Simulation summary

Ge2WO5 (space group P2_1/c)
functional: r²SCAN
net moment: 0.0 μB per atom

CoFeSrGe2 (space group I-4m2)
functional: r²SCAN
net moment: 0.0 μB per atom

NaCl-type NdSb
functional: r2SCAN+rVV10
remark: 4f moments left out
net moment: 0.0 μB per atom
experiment: saturation moment per atom = 1.405 μB (single crystal, in a saturating field, 1.8 K, high-field magnetization)

CrMn2I4Br2 (space group C2/m)
functional: r²SCAN
net moment: 0.0 μB per atom

HfNbO4 (space group I41md)
functional: r²SCAN
net moment: 0.0 μB per atom

InCsSi7Te12 (space group P1)
functional: GGA-PBEsol
net moment: 0.0 μB per atom

WBiO2 (space group R-3m)
functional: r2SCAN+U
net moment: 0.0 μB per atom

Cu3Ba2F10 (space group C2/m)
functional: r2SCAN+U
net moment: 0.0 μB per atom

MgCa2BaSi2O8 (space group P-3)
functional: r²SCAN
net moment: 0.0 μB per atom

FePt4Ni4 (space group I4/mmm)
functional: LDA
net moment: 0.7 μB per atom

WK2F6 (space group P4_2/mnm)
functional: r2SCAN+U
net moment: 0.2 μB per atom

Pd4TiSc3 (space group P4/mmm)
functional: r²SCAN
net moment: 0.0 μB per atom

beta-O (space group R-3m), at 0.5 GPa
functional: HSE06+D3
net moment: 1.0 μB per atom

Pa2LiRb2Se6 (space group C2/m)
functional: r2SCAN+rVV10
net moment: 0.1 μB per atom

Ti2PtAl3 (space group P63/mmc)
functional: LDA
remark: doubtful
net moment: 0.0 μB per atom

MnMgGe (space group P4/nmm)
functional: LDA
net moment: 0.6 μB per atom